Within DFT (r2SCAN), the lanthanum indium bismuth telluride LaIn2BiTe4 (P2/m, monoclinic) (+3.6% (001) biaxial strain) is found to have a lowest optical phonon at the zone centre (negative if imaginary) of -34.47 cm⁻¹.
NiCuAl (Pnma) was studied in DFT (r2SCAN), where its mean Bader charge (Ni) equals -1.07 e, its mean Bader charge (Cu) equals -0.68 e and its mean Bader charge (Al) equals 1.75 e.
Rb2NbSeCl5 (I4mm) (at 6 GPa) was studied in optB88-vdW, where its volume equals 23.7 Å³/atom.
Chromium incorporated on the zinc sublattice in zinc molybdenum oxide Zn3Mo2O9 (P2_1/m, monoclinic) (2a site (0, 0, 0), most favorable growth conditions for the defect) was studied in r²SCAN with HSE06 band edges (remark: further charges may be stable), where its formation energy with Fermi level in mid gap equals 0.11 eV.
RbBS2 (R-3c) was studied in MS1 (remark: doubtful: it includes the strain energy of another functional's geometry), where its energy of formation equals -1.00 eV/atom.
Experiment gives unstrained TiC (Fm-3m) a volume of 10.13 Å³/atom (diffraction). Within hybrid DFT (HSE06), rock salt TiC (Fm-3m, cubic) (+0.75% strain applied along the [001] axis) is found to have a volume of 10.0 Å³/atom.
Within DFT (r2SCAN), Sm2OSeF2 (P6_3/m, hexagonal) (T/K = 600) is found to have a lattice thermal conductivity (a) of 1.2 W/(m K), a lattice thermal conductivity (b) of 1.2 W/(m K) and a lattice thermal conductivity (c) of 3.2 W/(m K).
the scandium hafnium nitride ScHfN2 (I4_1/amd, tetragonal) was studied in DFT (r2SCAN), where its volume equals 11.4 Å³/atom.